DFT results

bismuth trifluoride (101) on top of strontium fluoride (111) by r²SCAN+rVV10 with HSE06 band edges => valence band discontinuity ΔE<sub>v</sub> (positive if higher in BiF<sub>3</sub>) 0.988 eV
NiWTi<sub>2</sub> [No. 225], +1.5% axial strain in the [001] direction by DFT (PBEsol) => density of states within about 0.2 eV of the Fermi energy 0.497 states/eV per atom, average v<sub>F</sub> 3.070 10⁵ m/s, strain-induced change in total energy 2.154 meV/atom, uniaxial stress (+ tensile, − compressive) 3.168 GPa
LaTl<sub>3</sub>O<sub>6</sub> [No. 11] by r2SCAN meta-GGA => NN Tl–O separation 2.19 Å, NN La–O separation 2.42 Å
InBiCl<sub>4</sub> [No. 15] by r²SCAN shifted to the HSE06 gap with spin–orbit coupling => calculated absorption onset relative to the band gap 0.18 eV, photon energy at which the direct absorption coefficient reaches 10 μm⁻¹ 3.03 eV, α<sub>dir</sub>(589 nm) 0.00 per μm, photovoltaic efficiency limit of a 0.5 μm film from direct optical transitions 11.3 %
Al<sub>2</sub>Pt<sub>2</sub>CoFeTi<sub>2</sub> [No. 115] by r²SCAN with spin–orbit coupling => Ti orbital moment for magnetization along the c axis -0.005 μ_B, m<sub>L</sub>(Ti) with spins along the a direction 0.000 μ_B
C15 Laves phase Pd<sub>2</sub>Ba [No. 227], positive charge carriers (holes) by HSE06 with spin–orbit coupling => maximum S²σ/τ at 300 K 0.84 ×10¹⁰ W/(m K² s), maximum S²σ/τ at 600 K 2.8 ×10¹⁰ W/(m K² s), maximum S²σ/τ at 900 K 3.7 ×10¹⁰ W/(m K² s)
GaPt<sub>2</sub>Ca<sub>2</sub> [No. 71] by DFT (PBEsol) => θ<sub>D</sub> from the mean sound velocity 256.6 K
ZnB₄O₇ (zinc tetraborate) [Cmcm] by HSE06+BSE => binding energy of the first direct exciton 1.118 eV, RI at 589 nm (incl. excitons) 1.817
CaBaLi<sub>2</sub>SbAs [No. 12] by SCAN+rVV10 => direction-averaged hole mass m<sub>h</sub> (harmonic mean) 0.210 m_e
CeCsF<sub>4</sub> [No. 62] by r²SCAN+U => distance to the convex hull 0.0 meV/atom, theoretical density 5.43 g cm⁻³
YIr2P [I41/amd], gap: HSE06, wavelength: 365, period: 100, width: 30, height: 150 by an index that was given by hand (remark: with an index that was given by hand) => polarization extinction ratio (PER) of the wire grid at 365 nm 33.1 dB, WGP transmission T (λ = 365 nm) 65 %, film refractive index at 365 nm 2.83, thin-film extinction coefficient (k) at λ = 365 nm 2.65
hcp scandium [No. 194], (0001)-oriented surface by r2SCAN meta-GGA => E<sub>surf</sub> 1.29 J m-2
Au<sub>3</sub>Ce<sub>3</sub>Sb<sub>4</sub> [No. 220] by HSE06 hybrid DFT => calculated direct band gap 1.01 eV; vs experiment: band gap 0.07 eV (polycrystal, optical reflectivity)
InIrS<sub>4</sub> [No. 10] by r2SCAN meta-GGA => polycrystalline transverse sound velocity 2.557 km s⁻¹, θ<sub>D</sub> from the mean sound velocity 314.5 K
Ti<sub>3</sub>O<sub>3</sub>N<sub>2</sub> [No. 8], at a temperature of 300 K by r2SCAN meta-GGA => phononic part of the thermal conductivity for heat flow along the crystallographic a axis 8.2 W/m-K, b-axis lattice thermal conductivity 9.9 W/m-K, LTC along the c-axis 10 W/m-K
Ti0.75V0.25Au4 [I4/m], random alloy by r2SCAN meta-GGA => site-averaged size of the atomic-sphere spin moment on titanium 0.08 μ_B, site-averaged size of the atomic-sphere spin moment on vanadium 2.34 μ_B
Sr3GaN3 [P63/m], at 300 K by r2SCAN meta-GGA => cubic anharmonic force as a percentage of the harmonic force at classical thermal displacements 18, 100 × τ<sub>4ph</sub>⁻¹/τ<sub>total</sub>⁻¹ for heat-carrying modes 5, coherences' conductivity κ<sub>C</sub> as a percentage of total lattice thermal conductivity 4
Ca(OH)Br (calcium hydroxide bromide) [No. 186] by r2SCAN meta-GGA => V/N 17.3 A^3/atom
Ti<sub>6</sub>C [No. 162] by MACE-MPA-0 (machine-learned potential) => Voigt–Reuss–Hill shear modulus 42.42 GPa, E<sub>VRH</sub> 115.0 GPa, C<sub>11</sub> 197.6 GPa, C<sub>12</sub> 115.9 GPa, C<sub>13</sub> 85.64 GPa, C<sub>33</sub> 227.7 GPa
Hg(OH)F (mercury(II) hydroxide fluoride) [No. 19] by r2SCAN meta-GGA => c-axis hole effective mass 1.8 m_e, hole effective mass along [010] 1.9 m_e, hole effective mass along [100] 2.8 m_e
Ti<sub>4</sub>Sr<sub>4</sub>O<sub>11</sub> [No. 38] by r²SCAN+U => NN Ti–O separation 1.89 Å, NN Sr–O separation 2.62 Å
PdAgSe<sub>2</sub> [No. 166] by r2SCAN meta-GGA => small-sphere absorption in water over the 400–700 nm range 34 μm²/μm³, small-sphere absorption in water over the 700–1350 nm range 3.7 μm²/μm³
AgCuPd<sub>2</sub>Sc<sub>4</sub> [No. 166] by r2SCAN meta-GGA => V/N 18.1 A^3/atom
BiSnPdSb [No. 6] by DFT (PBEsol) => mean bond length between the Pd site and its 4 nearest neighbours 2.642 Å